[r2SCAN0] ReB4 (space group P63/mmc): isotropic shear modulus = 271 GPa, isotropic Young's modulus = 643 GPa, isotropic Poisson's ratio = 0.187, elastic constant C11 = 657 GPa, elastic constant C12 = 127 GPa, elastic constant C13 = 117 GPa
[rev-vdW-DF2] filled skutterudite Fe4LaSb12: isotropic shear modulus = 58.2 GPa, isotropic Young's modulus = 144 GPa, isotropic Poisson's ratio = 0.234, elastic constant C11 = 197 GPa, elastic constant C12 = 36.7 GPa, elastic constant C13 = 36.7 GPa; vs measured: shear modulus = 57 GPa (skutterudite, 298 K, 99% dense), Young's modulus = 141 GPa (ultrasound and nanoindentation), Poisson's ratio = 0.23 (skutterudite, 298 K, 99% dense)
[HSE06+D3] hcp Zn (space group P63/mmc): isotropic shear modulus = 56.0 GPa, isotropic Young's modulus = 137 GPa, isotropic Poisson's ratio = 0.223, elastic constant C11 = 228 GPa, elastic constant C12 = 46.8 GPa, elastic constant C13 = 52.7 GPa; vs measured: shear modulus = 43.4 GPa (293 K), Young's modulus = 105 GPa (rolled), Poisson's ratio = 0.24 (hcp, 298 K), C11 = 161 GPa (hcp, single crystal, 298 K), C12 = 34 GPa (single crystal), C13 = 53 GPa (single crystal, 300 K)
[vdW-DF-cx] hP12-WB2: isotropic shear modulus = 226 GPa, isotropic Young's modulus = 553 GPa, isotropic Poisson's ratio = 0.221, elastic constant C11 = 601 GPa, elastic constant C12 = 152 GPa, elastic constant C13 = 194 GPa
[r2SCANh] sperrylite (PtAs2): isotropic shear modulus = 106 GPa, isotropic Young's modulus = 261 GPa, isotropic Poisson's ratio = 0.229, elastic constant C11 = 352 GPa, elastic constant C12 = 64.6 GPa, elastic constant C13 = 64.6 GPa
[LAK] garnet-type Al2Co3Si3O12: isotropic shear modulus = 95.1 GPa, isotropic Young's modulus = 244 GPa, isotropic Poisson's ratio = 0.281, elastic constant C11 = 318 GPa, elastic constant C12 = 119 GPa, elastic constant C13 = 119 GPa
[HSEsol] geversite (PtSb2): isotropic shear modulus = 78.8 GPa, isotropic Young's modulus = 198 GPa, isotropic Poisson's ratio = 0.255, elastic constant C11 = 278 GPa, elastic constant C12 = 63.2 GPa, elastic constant C13 = 63.2 GPa; vs measured: C11 = 260 GPa (pyrite, single crystal, 298 K, ultrasonic pulse-echo), C12 = 68 GPa (pyrite, single crystal, 298 K, ultrasonic pulse-echo)
[vdW-DF3-opt2] Bi4Ge3O12 (space group I-43d): isotropic shear modulus = 43.0 GPa, isotropic Young's modulus = 103 GPa, isotropic Poisson's ratio = 0.201, elastic constant C11 = 120 GPa, elastic constant C12 = 26.8 GPa, elastic constant C13 = 26.8 GPa; vs measured: C11 = 115.8 GPa (single crystal, 298 K), C12 = 27 GPa (single crystal, 298 K)